Computed values

compound; symmetry; case; theory; result; expt.
ordered Ba0.5Sr0.5ZrO3; #44; -1.2% uniaxial strain along [001]; PBE; "a-axis lattice constant 5.953 Å; b-axis lattice constant 8.361 Å; unit-cell parameter c 5.863 Å; density 5.729 g/cm³; average distance from each atom to its closest neighbor 2.209 Å; distance from barium to the closest atom in its first coordination shell 2.670 Å"; -
LiPtAl2; #225; -; PBEsol; "a-axis lattice constant 6.037 Å; density 7.728 g/cm³; average distance from each atom to its closest neighbor 2.614 Å"; a = 5.991 Å (diffraction)
IrO2; #136; -; PBEsol; "a-axis lattice constant 4.472 Å; unit-cell parameter c 3.154 Å; density 11.81 g/cm³; average distance from each atom to its closest neighbor 1.953 Å; distance from iridium to the closest atom in its first coordination shell 1.953 Å; maximum distance from Ir to its first-shell neighbors 1.987 Å"; a = 4.498, c = 3.154 Å (tetragonal), density = 11.7 g/cm³ (tetragonal, 298 K)
trigonal Mg3Bi2; -; -; PBEsol; "a-axis lattice constant 4.655 Å; unit-cell parameter c 7.333 Å; density 5.924 g/cm³; average distance from each atom to its closest neighbor 2.956 Å"; a = 4.64, c = 7.4 Å, density = 5.945 g/cm³ (298 K)
MnHgVO4; #63; -; PBE+U; "a-axis lattice constant 6.040 Å; b-axis lattice constant 9.376 Å; unit-cell parameter c 6.787 Å"; -
cubic Li3Sb; -; -; PBEsol; "a-axis lattice constant 6.484 Å; density 3.475 g/cm³; average distance from each atom to its closest neighbor 2.808 Å"; a = 6.572 Å (β, BiF3 type), density = 3.34 g/cm³ (β, BiF3 type, X-ray density)
Sb2SSeI2; Pmn21; -; PBE+D3(BJ); "a-axis lattice constant 4.082 Å; b-axis lattice constant 8.547 Å; unit-cell parameter c 10.25 Å; density 5.651 g/cm³; average distance from each atom to its closest neighbor 2.764 Å; mean separation ⟨d⟩ between antimony and its 3 closest neighbors 2.689 Å"; -
pyrite-type ZnSe2; #205; -; PBE; "a-axis lattice constant 6.354 Å; density 5.782 g/cm³; average distance from each atom to its closest neighbor 2.487 Å; minimum interatomic distance 2.395 Å"; a = 6.293 Å
ordered In0.25Al0.75As; #215; -; PBEsol; "a-axis lattice constant 5.778 Å; density 4.265 g/cm³; average distance from each atom to its closest neighbor 2.486 Å"; -
ordered Si2Sn0.5Ge0.5C; #6; Sb-on-Ge substitution, 1 in 4; PBE; "a-axis lattice constant 5.142 Å; b-axis lattice constant 3.701 Å; unit-cell parameter c 7.289 Å; mean distance between the dopant and its 3 nearest neighbours 2.303 Å; ΔV/V (per-atom volumes) 1.892 %"; -
GaAlNAs; #156; +2% biaxial strain in the (0001) plane; PBE; "a-axis lattice constant 3.681 Å; unit-cell parameter c 17.81 Å; density 4.424 g/cm³; average distance from each atom to its closest neighbor 2.112 Å; distance from arsenic to the closest atom in its first coordination shell 2.368 Å; maximum distance from As to its first-shell neighbors 2.516 Å"; -
PtCoO2; #166; +1.5% biaxial strain in the (0001) plane; PBEsol; "a-axis lattice constant 2.853 Å; unit-cell parameter c 17.56 Å; density 11.51 g/cm³; average distance from each atom to its closest neighbor 1.919 Å; distance from platinum to the closest atom in its first coordination shell 1.982 Å; maximum distance from Pt to its first-shell neighbors 1.982 Å"; unstrained PtCoO2 (delafossite, R-3m): a = 2.82, c = 17.8 Å
Sr5CdO6; Pmmm; -; PBEsol; "a-axis lattice constant 3.582 Å; b-axis lattice constant 5.085 Å; unit-cell parameter c 10.68 Å; density 5.519 g/cm³; average distance from each atom to its closest neighbor 2.499 Å; mean separation ⟨d⟩ between strontium and its 6 closest neighbors 2.542 Å"; -
SrHfNi2Sb4; P4mm; at 2 GPa; PBE; "a-axis lattice constant 4.339 Å; unit-cell parameter c 9.505 Å; density 8.078 g/cm³; average distance from each atom to its closest neighbor 2.808 Å; mean bond length between the Ni site and its 4 nearest neighbours 2.543 Å"; -
SrCd2P2; #164; -; PBEsol; "a-axis lattice constant 4.315 Å; unit-cell parameter c 7.189 Å; density 5.364 g/cm³; average distance from each atom to its closest neighbor 2.712 Å"; a = 4.338 Å (powder, Guinier X-ray diffraction)
PtCuAl; #156; -; PBEsol; "a-axis lattice constant 2.809 Å; unit-cell parameter c 6.076 Å; density 11.43 g/cm³; average distance from each atom to its closest neighbor 2.543 Å"; -
rock salt SnSe; -; -; PBEsol; "a-axis lattice constant 5.943 Å; density 6.257 g/cm³; average distance from each atom to its closest neighbor 2.971 Å"; "a = 6.02 Å (halite, 298 K); SnSe (orthorhombic, Pnma): density = 6.18 g/cm³"
wurtzite AlN; P63mc; at 20 GPa; PBEsol; "a-axis lattice constant 3.035 Å; unit-cell parameter c 4.820 Å; density 3.540 g/cm³; average distance from each atom to its closest neighbor 1.839 Å; distance from nitrogen to the closest atom in its first coordination shell 1.839 Å; maximum distance from N to its first-shell neighbors 1.852 Å"; "AlN (hexagonal, P63mc) at ambient pressure: density = 3.26 g/cm³ (theoretical); AlN (wurtzite, P63mc) at ambient pressure: a = 3.112 Å (300 K)"
hexagonal La2O2S; -; at 4 GPa; PBEsol; "a-axis lattice constant 3.978 Å; unit-cell parameter c 6.787 Å; density 6.104 g/cm³; average distance from each atom to its closest neighbor 2.499 Å; distance from lanthanum to the closest atom in its first coordination shell 2.381 Å; maximum distance from La to its first-shell neighbors 2.389 Å"; La2O2S (hexagonal, P-3m1) at ambient pressure: a = 4.04 Å, density = 5.81 g/cm³
Cs2MoNaF6; #225; +2.4% biaxial strain in the (111) plane; PBE; "a-axis lattice constant 9.097 Å; density 4.405 g/cm³; average distance from each atom to its closest neighbor 2.342 Å; distance from molybdenum to the closest atom in its first coordination shell 2.089 Å; maximum distance from Mo to its first-shell neighbors 2.089 Å; (111) out-of-plane strain -1.593 %"; -
α-Ti; #194; -; PBEsol; "a-axis lattice constant 2.902 Å; unit-cell parameter c 4.585 Å; density 4.753 g/cm³; average distance from each atom to its closest neighbor 2.840 Å; distance from titanium to the closest atom in its first coordination shell 2.840 Å; maximum distance from Ti to its first-shell neighbors 2.902 Å"; a = 2.95, c = 4.683 Å (293 K), density = 4.5 g/cm³ (α, hexagonal)
CsCl-type MgPd; -; -; PBEsol; "a-axis lattice constant 3.142 Å; density 7.001 g/cm³; average distance from each atom to its closest neighbor 2.721 Å"; a = 3.12 Å (B2)
wurtzite InN; #186; at 3 GPa; PBEsol; "a-axis lattice constant 3.515 Å; unit-cell parameter c 5.674 Å; density 7.049 g/cm³; average distance from each atom to its closest neighbor 2.142 Å; distance from nitrogen to the closest atom in its first coordination shell 2.142 Å; maximum distance from N to its first-shell neighbors 2.151 Å"; InN (P63mc) at ambient pressure: a = 3.544 Å, density = 6.89 g/cm³ (298 K, Archimedean displacement)
zinc-blende BP; F-43m; -; PBEsol; "a-axis lattice constant 4.520 Å; density 3.004 g/cm³; average distance from each atom to its closest neighbor 1.957 Å"; a = 4.538 Å (sphalerite, 298 K, low-temperature form), density = 2.97 g/cm³ (sphalerite, theoretical (X-ray) density)